Crystal, Space group, Case, Theory, Result, experiment
RbAc2CuTeSe3, Cmcm, -, HSE06, calculated bandgap energy 2.23 eV, -
Hf5Rh3, P63/mcm, -, r2SCAN, crystal density 13.34 g/cm³; ΔE vs. competing phases 40 meV/atom; cohesion energy 6.69 eV per atom; N(EF) 0.88 per eV per atom, -
NaTlI4, F222, -, PBE, E_f -0.59 eV per atom, -
ZrSnSSe3, P3m1, -1% biaxial strain parallel to (0001), LDA, calculated bandgap energy 0.26 eV, -
La(OH)3·H2O, Cm, -, r²SCAN+D4, V/N 9.6 Å³ per atom, -
Al4Sb3As, P-43m, -, PBEsol, "reciprocal of the direction-averaged inverse hole effective mass 0.174 m_0; G_VRH 30.83 GPa; modulus of elasticity (Hill average) 78.46 GPa; maximum zone-centre vibrational frequency of the computational cell 348.5 cm^-1; energy of mixing ΔE_mix (reference states: AlAs and AlSb, both in space group F-43m) 22.98 meV/atom; isotropic Poisson ratio (VRH) 0.273", -
Ba2MoO4, I4/mmm, -, r2SCAN, V/N 15.7 Å³ per atom, -
HfSi2, Fddd, -, r2SCAN, average DOS within approximately ±0.2 eV of the Fermi level 0.279 states/eV per atom; polarization-averaged intraband plasma energy 5.932 eV; orientationally averaged ρλ figure of merit 12.43 10⁻¹⁶ Ω m², HfSi2 (Cmcm): plasma energy = 1.5 eV (Drude parameters from optical data collated by Nava et al.)
Na2HgO2, I4/mmm, -, r²SCAN+rVV10, crystal density 6.19 g/cm³; ΔE vs. competing phases -146 meV/atom; cohesion energy 2.97 eV per atom, -
C40 TaSi2, P6422, "(0001) surface, film 13.1 angstroms in thickness", PBEsol, surface energy 2.61 J/m2, -
TiTaSi2, R-3m, -, PBEsol, orientationally averaged ρλ figure of merit 11.77 10⁻¹⁶ Ω m²; ρλ perpendicular to the c-axis 11.12 10⁻¹⁶ Ω m²; (ρλ)_c 13.30 10⁻¹⁶ Ω m²; isotropic Poisson ratio (VRH) 0.349; longitudinal sound velocity vl (polycrystalline) 5.345 km/s; shear sound speed (polycrystalline) 2.571 km/s, -
TiNbCAs, P4/mmm, -, PBEsol, lowest optical phonon frequency at Γ (imaginary shown as negative) -151.0 cm^-1, -
RuPI, P213, -, HSE06, calculated lowest direct bandgap 1.40 eV, -
UNiSbN, P4/nmm, -, r²SCAN+rVV10, largest atomic magnetic moment 1.41 μB; volume magnetization μ0M 0.00 T; magnitude of the spin polarization at the Fermi level 0.0 %; energy change from FM to the most stable non-FM ordering -16 meV per magnetic atom, -
YFe2Si2, I4/mmm, no spin, r2SCAN, crystal density 5.78 g/cm³; cohesion energy 5.05 eV per atom; N(EF) 0.70 per eV per atom, -
double perovskite Ba2ScSbO6, -, element: Sb, "r²SCAN, harmonic", RMS displacement of Sb along one axis at 298 K (r2SCAN) 0.048 Å, -